## In3HfO6 (R-3)
r2SCAN with the coupling to phonons results
Sommerfeld constant γ from r2SCAN: 4.78 mJ/(mol K²)

## BaNb3O7N (Cm)
HSE06 results
calculated electronic band gap: 2.71 eV

## NdMnO₄ (No. 141)
r2SCAN+U results
remark: 4f moments left out
net magnetization: 0.00 Bohr magnetons per atom

## Bi₂S₃ (No. 186)
rev-vdW-DF2 results
sliding barrier ΔE_slide: 1.95 meV/Å²
energy barrier for interlayer sliding at the more resistant gap if two exist: 1.95 meV/Å²

## Cs₂PbYbCl₆ (No. 225)
r2SCAN+rVV10 results
n(Yb 5d) per atom summed over filled states: 1.1
occupied Yb 5d band center relative to the valence band maximum: -6.06 eV
n(Yb 4f) per atom summed over filled states: 13.9
occupied Yb 4f band center relative to the valence band maximum: -0.03 eV
n(Cl 3p) per atom summed over filled states: 5.5
occupied Cl 3p band center relative to the valence band maximum: -5.66 eV

## amorphous Si4O5N2, Ni on Si's site, mean over sites
HSE06 results
remark: this method failed its lab check in oxides; a learned potential made the glass; HSE06 spreads holes too much in silica; only 2 of 6 sites gave a value
U_eff = E(q+1) + E(q−1) − 2E(q) at q = -1: 2.69 eV

## H2CdO2 (Cm), +3% biaxial strain in the (001) plane, other dimensions held
PBEsol results
static dielectric constant: 8.9

## Zr₃GeO₈ (No. 121)
HSE06+BSE results
lowest direct exciton binding energy: 0.563 eV
lowest bright exciton energy: 5.499 eV
index of refraction n at a wavelength of 589 nm accounting for electron-hole attraction: 2.236

## beta-Si₃N₄, aluminum-for-silicon substitution neighboring an oxygen-for-nitrogen substitution
r²SCAN results
pairing energy for (Al_Si–O_N)⁰ from Al_Si¹⁻ + O_N¹⁺ (energy released on pairing): 1.32 eV

## Tl₄Al₆SiO₁₃ (No. 120)
r²SCAN results
D_calc: 5.27 g/cm3
E_hull (compound itself excluded from the hull): 59 meV atom⁻¹
cohesive energy per atom: 5.57 eV atom⁻¹

## NiTa₂S₆ (No. 12), two-dimensional crystal, 2 layers thick
rVV10 results
work function Φ: 5.70 eV

## InGaS₃ (No. 169), 3 GPa
M08-SO results
calculated smallest direct gap: 5.258 eV
lab value: InGaS3 (P61) at ambient pressure: band gap 2.73 eV (imaging spectroscopic ellipsometry)